First-principles data

LiUN₂(001) (I4₁/amd, #141), 5.5 Å thick by DFT (PBEsol) => mean density of states in a window of roughly ±0.2 eV centred on EF 1.283 states/eV per atom, near-EF spin polarization 98.33 %, largest single-site spin moment (m_max) 0.814 Bohr magnetons
Ba₂CaUO₆ (C2/m, #12), substitutional vanadium on the U site by r2SCAN with HSE06 band edges => number of unpaired electrons (q = +2) 1, number of unpaired electrons (q = +1) 0.00, number of unpaired electrons (q = -1) 0.00
RbTlPaCl6 (P-31c) by r2SCAN+rVV10 => CBM effective mass 19.00 m_e
Sr₅Nb₄O₁₅ (P3̄c1, #165) by GW (G0W0@r2SCAN) => calculated bandgap energy 4.77 eV [measured: band gap 4.04 eV (powder, diffuse reflectance onset)]
Mg₃Ni₃Rh₈Ga₂ (Pm3̄m, #221) by DFT (r2SCAN) => bulk modulus B0 183 GPa
Sc₂RuAu (P4/mmm, #123) by DFT (r2SCAN) => hyperbolic bandwidth 0.00 eV, absorptive part ε2 of the interband dielectric function averaged from 800 to 2500 nm 20
HfV₆P₄ (P6̄m2, #187) by DFT (r2SCAN) => bulk modulus B0 204 GPa
Na₂MgI₄ (Cmmm, #65) by DFT (PBEsol) => ΔHf -1.36 eV atom⁻¹
HfHgGa₂ (P4/mmm, #123) by DFT (LDA) => V/N 17.3 Å3/atom
MgSn4 (I4/mmm) by DFT (r2SCAN) => ΔHf 0.05 eV atom⁻¹
La₃CuSnSe₇ (P6₃, #173) by DFT (PBEsol) => V/N 25.4 Å3/atom
Sr₂YInTe₄ (P2/m, #10) by hybrid DFT (HSE06) => calculated direct gap Eg,dir 0.974 eV
Ca₃Cr₃(AsO₄)₄ (P2₁/c, #14) by r2SCAN+U => ΔHf -2.14 eV atom⁻¹
Cs₂TlTiCl₆ (P1̄, #2) by r2SCAN+U+rVV10 => net magnetization 0.10 Bohr magnetons per atom
delafossite AgRhO2 (R-3m) by r2SCAN + spin-orbit coupling (remark: The undoped crystal's own electrons and holes change the coefficient by 10 μV/K or more up to 10¹⁸ per cm³ at 600 K and up to 10¹⁹ at 900 K, and the second set's often at heavier doping and lower temperature too. Those values, of which some even have their sign reversed, hang on the gap, and on giving electrons and holes the same relaxation time. r2SCAN usually makes a gap too narrow. HSE06 gives these bands a gap of 2.12 eV) => Seebeck coefficient at zero doping and T = 600 K -492 μV K⁻¹, Seebeck coefficient at zero doping and T = 900 K -354 μV K⁻¹
La4Ni3O8 (I4/mmm), Zn substituting for Ni (site 1 of 2), 1 in 6 by hybrid DFT (HSE06) (remark: doubtful: it includes the strain energy of another functional's geometry) => substitution energy E_sub -3.22 eV
AsS (C2/m, #12) by r2SCAN+rVV10 shifted to the HSE06 gap => refractive index in the long-wavelength limit 2.78, high-frequency dielectric constant ε∞ 7.72, refractive index at 589 nm 3.08, birefringence in the long-wavelength limit 0.406, double refraction for 589 nm light 0.744, threshold energy for direct absorption of 1 per micrometer 1.69 eV [measured: AsS (realgar, P21/c): refractive index 2.68 (at 589 nm, anisotropic crystal), size of the birefringence 0.166 (at 589 nm)]
MnRh₅Pt₆ (Immm, #71) by DFT (r2SCAN) => electronic density of states at the Fermi level N(EF) 1.17 per eV per atom
LaVFe₁₁ (Imm2, #44) by DFT (r2SCAN) => number of 5d electrons per lanthanum atom in filled states 2.7, lanthanum 5d band centre (filled states only, Fermi level at zero) -2.46 eV, number of 4f electrons per lanthanum atom in filled states 0.2, lanthanum 4f band centre (filled states only, Fermi level at zero) -1.53 eV, number of 3d electrons per vanadium atom in filled states 3.9, vanadium 3d band centre (filled states only, Fermi level at zero) -2.24 eV
Fr₂BaCl₄ (I4/mmm, #139) by PET-MAD-S 1.6 (machine-learned potential) => lowest zone-centre optic mode frequency (negative when imaginary) -33.39 cm-1
Sc2CoRh (P4/mmm) by DFT (r2SCAN) => mean Bader charge on scandium atoms 1.50 e, mean Bader charge on cobalt atoms -1.38 e, mean Bader charge on rhodium atoms -1.61 e
ordered Ga₀.₈Al₀.₂P (I4̄m2, #119) by DFT (PBEsol) (remark: without LO-TO splitting) => top zone-centre optical mode 455 cm-1
KAcNb₆Cl₁₈ (R3, #146) by r2SCAN+rVV10 => ΔHf -1.87 eV atom⁻¹
Hf₃NbC₂N₂ (R3̄m, #166) by DFT (r2SCAN) => reflectance at 450 nm 18 %, reflectance at 550 nm 55 %, reflectance at 633 nm 80 %, reflectance at 650 nm 82 %
HfPdGa₂ (P4/mmm, #123) by DFT (r2SCAN) => number of 4p electrons per gallium atom in filled states 2.1, gallium 4p band centre (filled states only, Fermi level at zero) -3.59 eV
Ga₇P₃Sb₄ (Cm, #8), substitutional B on the Ga site (site 1 of 7), site fraction 1/21 by ωB97X => calculated widest band gap in the vicinity of the Fermi level 4.554 eV, calculated electronic gap between occupied and empty levels 4.554 eV
a-Ti₀.₉Si₀.₁O₂ on top of tungsten diselenide monolayer by r2SCAN with hybrid band edges (remark: a learned potential made the glass; this method failed its lab check) => valence band offset (barrier for holes from WSe₂ into Ti₀.₉Si₀.₁O₂) 3.514 eV
V₂Ni₃Si (R3̄m, #166) by DFT (r2SCAN) => magnitude of e²qQ/h at the Ni site 5.94 MHz, max. NQR freq. (Ni) 3.25 MHz, EFG Vzz (Si) -2.36 ×10²¹ V/m², EFG asymmetry parameter η at the Si site 0.00
BaAg₂GaF₈ (P1̄, #2) by DFT (r2SCAN) => stiffness matrix element C44 19.3 GPa, stiffness matrix element C55 15.8 GPa, stiffness matrix element C66 15.1 GPa, stiffness matrix element C14 0.6 GPa, stiffness matrix element C15 -8.7 GPa, stiffness matrix element C16 -9.7 GPa
Co3In2B2 (Cmmm) by DFT (PBEsol) => mean density of states in a window of roughly ±0.2 eV centred on EF 0.640 states/eV per atom, near-EF spin polarization -3.36 %, Voigt–Reuss–Hill shear modulus 62.76 GPa, Young's modulus (Voigt–Reuss–Hill average) 168.0 GPa, largest single-site spin moment (m_max) 0.118 Bohr magnetons, Hill-averaged Poisson ratio 0.339
Mn₃RuIr₁₂ (P4/mmm, #123) by DFT (r2SCAN) => density of states at the Fermi level with spin-orbit coupling 0.81 per eV per atom, cohesive energy including spin-orbit coupling 5.98 eV atom⁻¹
Ra₂CoF₆ (I4/mmm, #139) by r2SCAN+U => E above hull 0.0 meV per atom, mass density 7.20 g cm⁻³, formation energy per atom including spin-orbit coupling -3.534 eV atom⁻¹